Simulation summary

MgO in Pm3̄n, no. 223, NSP calculation by r2SCAN+U -> volume 14.4 Å³ per atom [measured: MgO (Fm-3m): volume = 9.34 Å³/atom (diffraction)]
Si₃S₄ in I4̄m2, no. 119 by r2SCAN+rVV10 -> volume 20.9 Å³ per atom